## Ba3MgGe2 (Ibam, no. 72)
r2SCAN meta-GGA results
electrons per atom (filled shells, Ba 5p): 6.0
band centre from the valence band top (filled shells, Ba 5p): -14.00 eV
electrons per atom (filled shells, Ge 4s): 1.7
band centre from the valence band top (filled shells, Ge 4s): -7.34 eV
electrons per atom (filled shells, Ge 4p): 4.4
band centre from the valence band top (filled shells, Ge 4p): -1.10 eV

## chalcopyrite silver aluminum sulfide, point defect F_{S}
r2SCAN with HSE06 band edges results
transition level above valence band (+1/-1): 2.26 eV
transition level below conduction band (+1/-1): 0.89 eV

## Al3W/a-SiO2 interface
r2SCAN with HSE06 band edges results
remark: a learned potential made the glass; doubtful
hole barrier: 5.23 eV

## AgBiO2 (C2/m)
HSE06 hybrid DFT results
mean distance from the Ag site to its 2 nearest neighbours: 2.064 Å

## MnVAsO6 (P-31c)
r2SCAN+U shifted to the HSE06 gap results
calculated onset above band gap: 0.35 eV
onset of direct absorption at 10 per μm: 2.08 eV
direct absorption at 589 nm: 12 per μm
efficiency of an ideal solar cell 0.5 μm thick by direct absorption: 22.8 %

## Cd3Zn2Te5 (Cm), -1.6% biaxial strain in the (100) plane
HSE06 hybrid DFT results
remark: doubtful: the k-mesh, or the interpolation on it, may be too coarse
calculated band gap: 1.72 eV
lab value: Zn0.40Cd0.60Te (alloy, F-43m): band gap 1.84 eV (film, 4.5 K, exciton photoluminescence plus binding energy)

## Cs2Sr2PAs (P4mm)
HSE06 hybrid DFT results
calculated widest gap near the Fermi level: 1.733 eV
calculated gap between filled and empty levels: 1.733 eV

## Ca3InP3 (Pnma, no. 62), 300 K
r2SCAN meta-GGA results
cubic forces at classical thermal displacements percent of harmonic: 19
four phonon percent of heat carrying phonons scattering: 7
tunnelling percent of conductivity: 11

## ScHfGaGe3 (Amm2, no. 38)
r2SCAN meta-GGA results
bulk modulus: 101 GPa

## Cu2Ge3Te4 (C2/m, no. 12)
r2SCAN+rVV10 results
mean Bader basin volume (Cu): 14.9 Å³
mean Bader basin volume (Ge): 20.8 Å³
mean Bader basin volume (Te): 31.2 Å³

## lawrencite (FeCl2) (R-3m)
vdW-DF2 results
formation energy: -1.00 eV per atom
lab value: formation enthalpy -341.8 kJ/mol (lawrencite, 298 K)

## SrPt12B6 (R-3m, no. 166)
r2SCAN meta-GGA results
mean Bader basin volume (Sr): 19.7 Å³
mean Bader basin volume (Pt): 18.4 Å³
mean Bader basin volume (B): 6.8 Å³